According to r²SCAN+rVV10, KTcBr5 (space group P-1) has a net magnetic moment μ of 0.0 Bohr magnetons per atom.

At the r2SCAN level, TcAl2 (space group Fddd, orthorhombic) shows a net magnetic moment μ of 0.3 Bohr magnetons per atom.

According to r2SCAN, AlSi6 (space group R-3m, rhombohedral) has a net magnetic moment μ of 0.0 Bohr magnetons per atom.

At the r²SCAN+rVV10 level, LaCuTe2 (space group Pnma, orthorhombic) shows a net magnetic moment μ of 0.0 Bohr magnetons per atom.

According to r2SCAN, La6Mg2FeCo (space group R3m, rhombohedral) has a net magnetic moment μ of 0.0 Bohr magnetons per atom.

According to r2SCAN, Mn2Pd9As (space group P4/mmm) has a net magnetic moment μ of 0.8 Bohr magnetons per atom.

According to PBEsol, iron palladium (space group I4_1/amd, tetragonal) (biaxial ε_∥ = +1%, (001) plane) has a net magnetic moment μ of 1.6 Bohr magnetons per atom. As measured, unstrained Fe0.5Pd0.5 (alloy, Fm-3m) has a saturation moment per atom of 1.604 μB.

At the r²SCAN+rVV10 level, Na2CdCl4 (space group Pbam, orthorhombic) shows a net magnetic moment μ of 0.0 Bohr magnetons per atom.

According to r²SCAN+U+rVV10, Rb3Tl3CoBr8 (space group R-3m, rhombohedral) has a net magnetic moment μ of 0.2 Bohr magnetons per atom.

According to r2SCAN, MnPdGe2 (space group Pmc2_1, orthorhombic) has a net magnetic moment μ of 0.0 Bohr magnetons per atom.

According to r²SCAN+U, FeGeF6 (space group P-1, triclinic) has a net magnetic moment μ of 0.0 Bohr magnetons per atom.

At the LDA level, CrZn (space group P4/nmm) (spins 90° spiral) shows a net magnetic moment μ of 0.0 Bohr magnetons per atom.

According to r2SCAN, Zn3Ti2N4 (space group R3m, rhombohedral) has a net magnetic moment μ of 0.0 Bohr magnetons per atom.

At the rev-vdW-DF2 level, ordered Hf0.5Ti0.5Br1.5Cl1.5 (space group P31m, trigonal) (m/n superlattice, m = 1, n = 1) (remark: doubtful: the k-mesh, or the interpolation on it, may be too coarse) shows a net magnetic moment μ of 0.1 Bohr magnetons per atom.

At the r²SCAN+U level, Mn7(PO4)6 (space group P-1, triclinic) shows a net magnetic moment μ of 0.6 Bohr magnetons per atom.

At the r²SCAN+rVV10 level, LiPd2Bi (space group Fm-3m) shows a net magnetic moment μ of 0.0 Bohr magnetons per atom.

At the TM level, Ti3Se4 (space group C2/m) (at 2 GPa) (remark: doubtful) shows a net magnetic moment μ of 0.1 Bohr magnetons per atom.

At the r2SCAN level, La3Ga5TaO14 (space group P321) shows a net magnetic moment μ of 0.0 Bohr magnetons per atom.

According to PBEsol, MnAl (space group P4/mmm) has a net magnetic moment μ of 1.1 Bohr magnetons per atom.

At the HSE06 level, the (100) surface of MgMnCu2S4 (space group I-42m) (5.3 Å film) shows a net magnetic moment μ of 0.4 Bohr magnetons per atom.

At the LDA+U level, HfVSi2O7 (space group C2, monoclinic) shows a net magnetic moment μ of 0.3 Bohr magnetons per atom.

According to r2SCAN, UZr4N5 (space group I4/m, tetragonal) (remark: the magnetic order is undecided) has a net magnetic moment μ of 0.0 Bohr magnetons per atom.

At the rev-vdW-DF2 level, 1T-chromium ditelluride shows a net magnetic moment μ of 0.8 Bohr magnetons per atom. As measured, it has a saturation moment per atom of 0.5667 μB.

At the r2SCAN level, TiFe4Al (space group F-43m, cubic) shows a net magnetic moment μ of 1.2 Bohr magnetons per atom.

At the r2SCAN level, LuAl3C3 (space group Pbca) shows a net magnetic moment μ of 0.0 Bohr magnetons per atom.

According to r2SCAN, Ti3ZnO (space group Cmcm, orthorhombic) has a net magnetic moment μ of 0.0 Bohr magnetons per atom.

At the r2SCAN level, CsAg2TaTe4 (space group Ama2) shows a net magnetic moment μ of 0.0 Bohr magnetons per atom.

According to r²SCAN+rVV10, C12H16Cl2CuN8 (space group C2/c, monoclinic) has a net magnetic moment μ of 0.0 Bohr magnetons per atom.

According to r2SCAN, Y4RuBi (space group C2/c, monoclinic) has a net magnetic moment μ of 0.1 Bohr magnetons per atom.

According to r2SCAN, Cu2CdIn2Se5 (space group C222_1, orthorhombic) has a net magnetic moment μ of 0.0 Bohr magnetons per atom.

According to r2SCAN, KLaSiO4 (space group Pnma) has a net magnetic moment μ of 0.0 Bohr magnetons per atom.

At the r²SCAN+D3(BJ) level, the (100) surface plane of Cs2MoOCl5 (space group I4mm, tetragonal) (3.6-Å-thick slab) shows a net magnetic moment μ of 0.1 Bohr magnetons per atom.